1. AgSn in P-3m1, constrained to the AgAl lattice: BLYP (remark: doubtful) DOS within ~0.2 eV of EF 0.378 states/eV per atom, mean Fermi speed 9.936 10⁵ m/s
2. Y2TcH5 in I4mm: r²SCAN heat of formation -0.6 eV per atom
3. BaSb2O6 in P-31m: r²SCAN computed Kane energy at the minimum direct band gap 0.02 eV
4. Bi2S3 in Pnma: HSE06+D3 computed smallest direct gap 1.89 eV, mass per unit volume 7.26 g/cm^3, energy above the convex hull of competing phases -91 meV/atom; vs expt.: density = 6.78 g/cm³ (bismuthinite); Bi2S3 (Pnma): smallest direct gap = 1.7 eV (electrodeposited film)
5. CoF3 in C2/c, double counting: following, kelvin: 600: PBEsol+DMFT at 600 K share of the density of states projected onto magnetic ions at the poorer gap edge in dynamical mean-field theory (0 if there is no gap or a wide band sets it) 82 %, DMFT average long-lived local moment per Co atom 3.8 Bohr magnetons
6. GaRhO3 in R3c, start: r²SCAN: G0W0@r²SCAN smallest vertical quasi-particle gap at the G₀W₀ level with an r²SCAN reference 2.87 eV, offset of the smallest direct gap above the band gap in G0W0 starting from r2SCAN 0.07 eV
7. D019 Co3Pt in P63/mmc: r²SCAN maximum local magnetic moment 2.04 Bohr magnetons, saturation magnetization 1.47 T, magnitude of the spin polarization at the Fermi level 43 %, lowest energy among non-FM spin configurations, referenced to FM 98 meV per magnetic atom; vs expt.: saturation magnetisation = 1.382 T (hexagonal)
8. PrNi2As2 in I4/mmm: a learned potential, quasi-harmonic to first order, on a structure that the potential relaxed and DFT didn't axial thermal expansivity (1/c)(dc/dT) at 300 K from an ML potential 6.0 ×10⁻⁶ K⁻¹
9. ScPt2InAl in P42/mnm: r²SCAN cell volume per atom 18 A^3/atom
10. LaAl6 in Pm-3m: DFT-LDA frequency of the lowest Γ-point optical mode (negative values denote imaginary frequencies) -103.3 1/cm
11. Mg3Pd2AuH3 in P4/mmm: r²SCAN mass per unit volume 7.43 g/cm^3, cohesive energy Ec 3.02 eV per atom, density of states at the Fermi level 0.183 per eV per atom
12. rutile IrO2, at a pressure of 12 GPa: DFT-LDA cell volume per atom 10 A^3/atom; vs expt.: IrO2 (P42/mnm) at ambient pressure: volume = 10.68 Å³/atom (diffraction)
13. CeIrGa2 in Cmcm: r²SCAN (remark: the magnetic order is undecided) net magnetic moment μ 0.0 μB per atom
14. AlB2-type YB2, at a pressure of 6 GPa: r²SCAN 300 K lattice-scattering resistivity in the basal plane 12.81 μΩ-cm, phonon resistivity ρph parallel to c at T = 300 K 14.69 μΩ-cm, electron-phonon coupling parameter 0.402, electron MFP at 300 K 10.48 nm; vs expt.: YB2 (AlB2 type, P6/mmm) at ambient pressure: resistivity = 39 μΩ cm (single crystal, in the basal plane); YB2 (P6/mmm) at ambient pressure: resistivity = 39 μΩ cm (298 K)
15. KSrF3 in R3c: r²SCAN, for one domain at 0 K absolute c-axis piezoelectric strain coefficient d33 6.0 pC/N
16. BaTe3 in P-421m: PBEsol, harmonic PBEsol frequency of the lowest zone-center optical mode (imaginary given as negative) 23 1/cm, GGA-PBEsol frequency of the top Gamma-point phonon excluding the LO shift 149 1/cm, PBEsol-calculated frequency of the lowest-lying cell-doubling phonon (negative for an unstable mode) 24 1/cm, PBEsol minimum phonon frequency ω_min (negative if imaginary, otherwise set to 0) 0 1/cm, PBEsol highest phonon frequency ω_max 151 1/cm, centroid of the PBEsol phonon density of states 84 1/cm
17. ZrTiN2 in P-6m2: GGA-PBEsol (remark: doubtful) mean Fermi speed 4.303 10⁵ m/s
18. Ca2Mg4AsBi3 in Cm, uniaxial strain ε = -2.4% along [001]: GGA-PBE orientationally averaged effective hole mass (harmonic average) 0.125 m_0, strain energy 3.212 meV/atom, uniaxial normal stress (compression negative) -1.463 GPa
19. BeCo2S4 in Fd-3m: GGA-PBE heat of formation -0.6 eV per atom
20. defect pyrochlore KTaO3: HSE computed bandgap 4.8 eV; vs expt.: band gap = 4.6 eV (powder)
21. Cu2Al3 in P-3m1, biaxially strained by -2% in the (0001) plane: WC computed bandgap 0.0 eV
22. zinc-blende InP, biaxially strained by +2% in the (110) plane: GGA-PBEsol longitudinal wave speed cL in a polycrystal 4.662 km s⁻¹, transverse acoustic velocity vT in polycrystalline form 2.616 km s⁻¹, θD from elastic constants 292.2 K; vs expt.: unstrained InP (F-43m): transverse speed of sound = 3.1 km/s; unstrained InP (zincblende, F-43m): longitudinal speed of sound = 5.13 km/s (300 K), Debye temperature = 321 K (0 K)
23. BiTaSe2 in P-6m2: r²SCAN+rVV10 integrated solar absorptance A_sol of an optically flat surface 46 %, quasi-static Q_LSPR (−ε1/ε2) at 633 nm 0.00, R(633 nm) 38 %
24. MgGeN2 in P3m1: PET-MAD-S 1.6 (machine-learned potential) frequency of the lowest Γ-point optical mode (negative values denote imaginary frequencies) 172.1 1/cm